Simulation summary

[r2SCAN+DMFT at 600 K with a fixed double counting, paramagnetic] monoclinic Al₈Fe₃ (C2/c, monoclinic): E_g (DMFT, paramagnetic) = 0.0 eV, effective mass enhancement from dynamical mean-field theory = 1.20, DMFT-calculated electronic heat capacity coefficient per f.u. = 7.3 mJ/(mol K²), largest equal-time local moment along one axis in DMFT = 1.62 Bohr magnetons, largest long-time local moment (z component, paramagnetic DMFT) = 0.10 Bohr magnetons
[r2SCAN+DMFT at 600 K with a fixed double counting, paramagnetic] orthorhombic Fe₂GeNb₄ (Cmmm, orthorhombic), double counting: fixed, bands: r2scan, kelvin: 600: E_g (DMFT, paramagnetic) = 0.0 eV, largest long-time local moment (z component, paramagnetic DMFT) = 1.00 Bohr magnetons, largest equal-time local moment along one axis in DMFT = 1.99 Bohr magnetons
[r2SCAN+DMFT at 600 K with a fixed double counting, paramagnetic] monoclinic iron monogermanide: E_g (DMFT, paramagnetic) = 0.0 eV, largest equal-time local moment along one axis in DMFT = 2.09 Bohr magnetons, largest long-time local moment (z component, paramagnetic DMFT) = 1.27 Bohr magnetons [measured: FeGe (hexagonal kagome (CoSn type), P6/mmm): band gap 0 eV (metallic, no gap)]
[r2SCAN+DMFT at 600 K with a fixed double counting, paramagnetic] rhombohedral GeMn₆Nb₂Ti₄ (R3̄m, rhombohedral), double counting: fixed, bands: r2scan, kelvin: 600: E_g (DMFT, paramagnetic) = 0.0 eV, largest long-time local moment (z component, paramagnetic DMFT) = 0.62 Bohr magnetons, largest equal-time local moment along one axis in DMFT = 2.14 Bohr magnetons
[r2SCAN+DMFT at 600 K with a fixed double counting, paramagnetic] cubic MnRe₄V₃ (Im3̄m, cubic), double counting: fixed, bands: r2scan, kelvin: 600: E_g (DMFT, paramagnetic) = 0.0 eV, DMFT persistent local moment = 1.43 Bohr magnetons, DMFT instantaneous local magnetic moment = 2.31 Bohr magnetons
[r2SCAN+DMFT at 600 K with a fixed double counting, paramagnetic] rhombohedral FeMn₃Si₄ (R3, rhombohedral), double counting: fixed, bands: r2scan, kelvin: 600: E_g (DMFT, paramagnetic) = 0.0 eV, largest long-time local moment (z component, paramagnetic DMFT) = 0.53 Bohr magnetons, largest equal-time local moment along one axis in DMFT = 1.89 Bohr magnetons
[r2SCAN+DMFT at 600 K, paramagnetic] hexagonal BaMoO₃ (P6₃/mmc, hexagonal), double counting: following, bands: r2scan, kelvin: 600: E_g (DMFT, paramagnetic) = 0.0 eV, largest long-time local moment (z component, paramagnetic DMFT) = 0.47 Bohr magnetons, largest equal-time local moment along one axis in DMFT = 1.67 Bohr magnetons